Computed values

[r2SCAN meta-GGA] Ba3Pd3Cu [C2/m]: mean Bader basin volume (Ba) = 29.1 Å³, mean Bader basin volume (Pd) = 30.3 Å³, mean Bader basin volume (Cu) = 18.6 Å³
[r2SCAN+rVV10 with HSE06 band edges] monoclinic Y2Si2O7 (010)/cubic InSb (110) interface: valence offset (film less substrate) = -3.34 eV, conduction offset (film less substrate) = 3.19 eV
[r2SCAN meta-GGA] BeO (beryllium oxide) [P63mc], interstitial copper (Cu_i) diffusion, wurtzite, +1 charge state: migration barrier (within the (0 0 1) plane) = 0.41 eV, upper bound on the migration barrier (in all three dimensions) = 0.88 eV
[r2SCAN meta-GGA] Sr3TeO6 (strontium orthotellurate) [R-3]: distance to the next valence band = 0.14 eV
[PET-MAD-S 1.6 (machine-learned potential)] BaSrPtGa [R3m], external pressure of 2 GPa: volume = 33.3 Å³/atom
[r2SCAN+rVV10] C14H18ClNO3 [P-1]: quadrupole coupling size (Cl) = 68.1 MHz, highest NQR line (Cl) = 34.1 MHz
[HSE06 hybrid DFT] rutile SnO2 [P42/mnm], Ga on Sn's site next to Zn on Sn's site (remark: the host may rearrange around Ga_Sn–Zn_Sn(0); the host may rearrange around Ga_Sn–Zn_Sn(-1)): transition level above valence band (0/-1) = 1.27 eV, transition level below conduction band (0/-1) = 1.57 eV
[r2SCANh, of the electrons alone, at long wavelengths] TiTeO4 [Pna21]: birefringence = 0.106, refractive index = 2.405
[r2SCAN meta-GGA] Ca2Au3 [Cmcm]: mean Bader basin volume (Ca) = 14.2 Å³, mean Bader basin volume (Au) = 30.5 Å³
[r2SCAN meta-GGA] K2TeO3 (potassium tellurite) [P-3]: depth of the self-trapped electron's level = 1.68 eV, electron self-trapping energy = 0.63 eV, depth of the level of an electron self-trapped on Te = 1.68 eV
[r2SCAN meta-GGA] Fe5AlSi4 [P4/mmm]: formation energy = -0.28 eV/atom
[r2SCAN meta-GGA] MnRu3 [Pm-3m]: volume = 13.6 Å³/atom
[r2SCAN meta-GGA] BP3N6 [P21/c], at a temperature of 600 K: lattice thermal conductivity within one 100 nm grain (a) = 16 W/(m K), lattice thermal conductivity within one 100 nm grain (b) = 16 W/(m K), lattice thermal conductivity within one 100 nm grain (c) = 12 W/(m K)
[r2SCAN meta-GGA] Y2PtS [Cmcm] (remark: metallic, and in good metals electrons carry most of the heat): bulk over shear modulus = 2.17, longitudinal sound speed = 4.57 km/s, transverse sound speed = 2.44 km/s, mean sound speed = 2.73 km/s, Debye temperature = 290 K, minimum lattice thermal conductivity = 0.67 W/(m K)
[r2SCAN meta-GGA] Th2Co7 [P63/mmc]: states at Fermi level with spin-orbit coupling = 1.03 per eV per atom
[optB88-vdW] α-manganese(II) sulfate: spin moment of Mn = 4.12 μB; vs lab value: ordered moment 4.8 μB (for Mn, 4.2 K, neutron powder diffraction)
[HSE06 hybrid DFT] Rb2CuBrF6 [I4/mmm]: calculated least direct gap = 1.93 eV, calculated band gap with spin-orbit coupling = 1.82 eV
[r2SCAN+rVV10] P-3m1 Ni2In3(0001) on Pnma MoO3(100): shortest distance across = 1.97 Å, interface dipole = -2.25 eV
[r2SCAN with HSE06 band edges] Ni2Sc2O7 [Fd-3m], interstitial scandium, reservoirs: phases into which the host would decompose: formation energy with Fermi level at valence band top (charge +2) = 2.50 eV
[DFT-LDA] MgLa2SiO6 [I4/m]: formation energy = -3.59 eV/atom
[r2SCAN+D4] LaV3O9 [P21/m]: largest acousto-optic figure of merit for longitudinal sound = 15.16 10⁻¹⁵ s³/kg, largest Brillouin figure n⁷p²/ρv = 488.8 10⁻⁹ m² s/kg, change of the mean refractive index with pressure = 13.61 10⁻³ per GPa
[r2SCAN meta-GGA] β-uranium disilicide: absorption of a small sphere in water (400 to 700 nm) = 14 μm²/μm³, absorption of a small sphere in water (700 to 1350 nm) = 4.4 μm²/μm³
[r2SCAN meta-GGA] VMnAs [Amm2]: volume = 14.1 Å³/atom; vs lab value: VMnAs (P4/nmm): volume 14.97 Å³/atom (diffraction)
[r2SCAN+SOC] WGe2 [I4/mmm] (remark: The undoped crystal's own electrons and holes change the coefficient by 10 μV/K or more up to 10²¹ per cm³ at 300 K, up to 10²¹ at 600 K and up to 10²¹ at 900 K, and the second set's often at heavier doping and lower temperature too. Those values, of which some even have their sign reversed, hang on the overlap, and on giving electrons and holes the same relaxation time. HSE06 gives these bands no gap): undoped conductivity over relaxation time (a, 300 K) = 130 ×10¹⁸ per Ω m s, undoped conductivity over relaxation time (a, 600 K) = 150 ×10¹⁸ per Ω m s, undoped conductivity over relaxation time (a, 900 K) = 160 ×10¹⁸ per Ω m s, undoped conductivity over relaxation time (c, 300 K) = 220 ×10¹⁸ per Ω m s, undoped conductivity over relaxation time (c, 600 K) = 250 ×10¹⁸ per Ω m s, undoped conductivity over relaxation time (c, 900 K) = 280 ×10¹⁸ per Ω m s
[PBEsol+DMFT] L12 CrPt3, tin substituting for chromium, 1-in-8 replacement: largest lasting moment of a d shell in the paramagnet = 3.657 μB, largest instantaneous moment of a d shell = 3.870 μB
[r2SCAN meta-GGA] C14 VBe2 [P63/mmc]: shear modulus = 135 GPa, Young's modulus = 314 GPa, Poisson ratio = 0.16, density = 3.94 g/cm³, hydrostatic bulk modulus = 154 GPa, universal anisotropy index = 0.02; vs lab value: density 3.8 g/cm³ (specific gravity)
[r2SCAN meta-GGA] Ba3PuTi2O9 [P-3m1]: distance to the next valence band of its spin = 0.02 eV
[r2SCAN meta-GGA] FeNi9Si2 [P4/mmm]: plasma frequency = 2.69 eV, rms Fermi velocity = 2.54 ×10⁵ m/s, resistivity times mean free path = 23.0 ×10⁻¹⁶ Ω m², lowest plasma frequency = 2.25 eV, highest plasma frequency = 2.89 eV, resistivity times mean free path along best axis = 20.3 ×10⁻¹⁶ Ω m²
[rVV10] Ga2Se2Te [R3m], same cell size and shape as Sb2Se2Te: lowest optical phonon at the zone centre (negative if imaginary) = -125.0 cm⁻¹
[r2SCAN meta-GGA] Ce4ON3 [Cmmm]: volume = 16.3 Å³/atom
[DD-RSH-CAM] rock salt quicklime [Fm-3m], oxygen vacancy (remark: further charges may be stable): transition level above valence band (+2/+1) = 3.08 eV, transition level below conduction band (+2/+1) = 3.98 eV, transition level above valence band (+1/0) = 4.90 eV, transition level below conduction band (+1/0) = 2.17 eV
[r2SCAN meta-GGA] YCo2SiC [Cmcm]: field gradient Vzz (Si) = 2.29 ×10²¹ V/m², field gradient's asymmetry (Si) = 0.15, field gradient Vzz (C) = -2.94 ×10²¹ V/m², field gradient's asymmetry (C) = 0.50